First-principles data

formula & space group & system & method & remark & result & lab value \\
\hline
NiMgSrH4 & No. 198 & - & r2SCAN & - & energy separation between the two highest valence bands 0.00 eV & - \\
In5CrCa & No. 123 & - & r²SCAN + spin-orbit coupling & - & magneto-crystalline anisotropy energy density K_MCA 0.34 MJ/m³; magnetic anisotropy ΔE 0.36 meV per magnetic atom; anisotropy field Ba 3.5 T; dimensionless magnetic hardness (κ) 2.66; upper bound on (BH)_max 12 kJ/m³; spin magnetization 0.25 T & - \\
Ag3Pt2Pd3 & No. 71 & - & r2SCAN & - & L* 84; colour parameter a* 0.00; b* (CIELAB color) 5; chroma (C*ab) 5 & - \\
NASICON NaSn2P3O12 & No. 167 & substitutional Mg impurity at the Na site & HSE06 & - & charge-state transition level (+1/-1) referenced to the VBM 4.05 eV; charge-state transition level (+1/-1) under the CBM 1.31 eV & - \\
Cd5SeTe4 & No. 119 & - & HSE06 & - & calculated Eg 1.4 eV & Cd5SeTe4 (alloy, F-43m): band gap = 1.43 eV (photoluminescence) \\
2H-CuScO2 & - & - & PBEsol & - & lowest optical-branch frequency at the BZ center (negative for an imaginary mode) 52.09 1/cm; direction-averaged optical dielectric constant 6.048; mean long-wavelength refractive index 2.459; ne − no -0.163 & - \\
Dy7O9F3(3-1-21) slab & No. 146 & - & r2SCAN & may be polar & surface energy 1.1 J/m² & - \\
TaCrBa2O6 & No. 225 & - & r²SCAN+U & - & one-dimensional r.m.s. amplitude of vibration of barium atoms at 0 K 0.033 Å; one-dimensional r.m.s. amplitude of vibration of chromium atoms at 0 K 0.035 Å; one-dimensional r.m.s. amplitude of vibration of tantalum atoms at 0 K 0.025 Å; one-dimensional r.m.s. amplitude of vibration of oxygen atoms at 0 K 0.055 Å & - \\
Sr3Ga5 & Cmcm & - & r2SCAN & - & bare Drude plasma energy 2.64 eV; lowest principal unscreened plasma frequency 1.94 eV; lowest plasmon energy 11.99 eV; total solar absorptance of an opaque surface 46 %; VLT (10 nm film) 17 %; hyperbolic spectral bandwidth Δ(ħω) 0.00 eV & - \\
Ca2YAu2 & P4/mbm & - & r2SCAN & - & average Bader volume of Ca 14.9 Å^3; average Bader volume of Y 27.2 Å^3; average Bader volume of Au 37.6 Å^3 & - \\
HfCaGe2O7 & No. 5 & - & r2SCAN & - & NLO coefficient d_powder 0.77 pm/V; largest second-harmonic generation d coefficient for all-parallel polarisations 1.09 pm/V; Miller's rule coefficient Δ 0.059 pm/V & - \\
SnNiAs & No. 14 & - & r2SCAN & - & L* 81; colour parameter a* 3; b* (CIELAB color) -1; chroma (C*ab) 3 & - \\
orthorhombic InLaO3 & No. 62 & substitutional Cl impurity at the O site, direct coordinates 0.46 0.25 0.61, Wyckoff symbol 4c & HSE06 & - & charge-state transition level (+1/0) referenced to the VBM 4.29 eV; charge-state transition level (+1/0) under the CBM 0.01 eV & - \\
Ru2LaSi & No. 63 & - & r2SCAN & - & elastic tensor component C44 42.9 GPa; elastic tensor component C55 77.1 GPa; elastic tensor component C66 32.9 GPa & - \\
Ti2Sc2O7 & No. 12 & - & r2SCAN & - & average partial charge on scandium by Bader partitioning 2.14 e; average partial charge on titanium by Bader partitioning 2.30 e; average partial charge on oxygen by Bader partitioning -1.27 e & - \\
InCuNiSc & No. 216 & - & r2SCAN & metallic, and in good metals electrons carry most of the heat & bulk modulus divided by modulus of rigidity 2.26; P-wave velocity VP 5.04 km s⁻¹; sound velocity vT (shear mode) 2.66 km s⁻¹; Debye-averaged speed of sound 2.97 km s⁻¹; Debye temperature 354 K; minimum lattice thermal conductivity 0.92 W/mK & - \\
Co2MoNb2Ta & No. 42 & - & r2SCAN & - & reflectance at 450 nm 58 %; reflectance at 550 nm 61 %; reflectance at 633 nm 64 %; reflectance at 650 nm 64 % & - \\
ZrHfSe3Te & No. 156 & - & r²SCAN+rVV10 & - & cell volume per atom 27 Å³ per atom & - \\
Zn2CuF8 & No. 12 & - & r2SCAN & - & shear elastic modulus 28.2 GPa; Young's modulus 75.5 GPa; Poisson's ratio σ 0.34; ρ 4.67 g/cc; bulk modulus (K) 72.7 GPa; elastic anisotropy index Aᵁ 2.4 & - \\
RuPt5Al6 & C2/m & - & PBEsol & doubtful: it relaxed to a cell whose proportions differ from the given one's by over 8% & aggregate compressional wave velocity VP 4.726 km s⁻¹; S-wave velocity of the polycrystalline material 2.182 km s⁻¹; ΘD (elastic) 302.9 K & - \\
Pd2BaSb2 & No. 11 & - & r²SCAN+rVV10 & - & total DOS at the Fermi energy calculated with SOC 0.47 per eV per atom & - \\
GeO2 glass & - & substitutional Ti impurity at the Ge site, mean value for the sites sampled & r2SCAN & the same calculation in HSE06 failed its lab check; a learned potential made the glass; only 2 of 6 sites gave a value & charge-state transition level (0/-1) referenced to the VBM 4.49 eV; charge-state transition level (-1/-2) referenced to the VBM 3.39 eV & - \\
Ta2LiH6 & No. 12 & - & r2SCAN & - & bare Drude plasma energy 4.49 eV; lowest principal unscreened plasma frequency 0.54 eV; lowest plasmon energy 20.93 eV; total solar absorptance of an opaque surface 52 %; VLT (10 nm film) 30 %; hyperbolic spectral bandwidth Δ(ħω) 0.96 eV & - \\
clinopyroxene InNaGe2O6 & - & - & r2SCAN & - & size of the In NMR quadrupolar coupling CQ 53.8 MHz; highest ν_NQR(In) 8.87 MHz; electric field gradient Vzz at Ge -7.59 ×10²¹ V/m²; electric field gradient asymmetry η at the germanium nucleus 0.19; size of the Ge NMR quadrupolar coupling CQ 36.0 MHz; highest ν_NQR(Ge) 5.98 MHz & - \\
AlLaSi & No. 109 & - & r2SCAN & - & reflectance at 450 nm 44 %; reflectance at 550 nm 45 %; reflectance at 633 nm 51 %; reflectance at 650 nm 53 % & - \\
Cu3NbS4 (100)/Ba3W2O9 (11-23) interface, fit 2 & - & - & r²SCAN+rVV10 & - & work of separation (WoS) 0.499 J/m²; d_min (film–substrate) 1.86 Å; interface dipole (ID) 1.02 eV & - \\
RhYGe2 & No. 71 & - & r2SCAN & - & shear elastic modulus 54.6 GPa; Young's modulus 142 GPa; Poisson's ratio σ 0.31; ρ 7.44 g/cc; bulk modulus (K) 122 GPa; elastic anisotropy index Aᵁ 0.46 & - \\
SiN1.333 glass & - & substitutional Ce impurity at the Si site & HSE06 & this method failed its lab check in oxides; a learned potential made the glass & site-to-site spread (1σ) of the (0/-1) transition level above the valence band maximum 0.71 eV & - \\
Pd3FeBi2O8 & No. 2 & absolute temperature 600 K & r²SCAN+U & - & frequency at 50% cumulative lattice thermal conductivity 49 1/cm; frequency at 90% cumulative lattice thermal conductivity 222 1/cm & - \\
ullmannite-type IrBiS & - & S-site vacancy, growth conditions most conducive to defect formation & r²SCAN with HSE06 band edges & further charges may be stable & defect formation energy with EF halfway between the VBM and CBM 2.29 eV & - \\
Cu2MgSiS4 & I-42m & S vacancy, in the growth that favours it most & r²SCAN with HSE06 band edges & - & formation energy in the +2 charge state with the Fermi level at the valence band maximum 1.31 eV; formation energy in the +1 charge state with the Fermi level at the valence band maximum 2.29 eV; formation energy in the 0 charge state with the Fermi level at the valence band maximum 2.48 eV; formation energy in the -1 charge state with the Fermi level at the valence band maximum 4.86 eV; formation energy in the -2 charge state with the Fermi level at the valence band maximum 7.41 eV; formation energy in the -3 charge state with the Fermi level at the valence band maximum 11.08 eV & - \\
1L-Mo0.75W0.25Te2/1L-HfSe2 & - & - & r²SCAN+rVV10 & - & Eb 15.48 meV Å⁻²; interfacial distance 3.676 Å; interfacial dipole shift -0.125 eV & - \\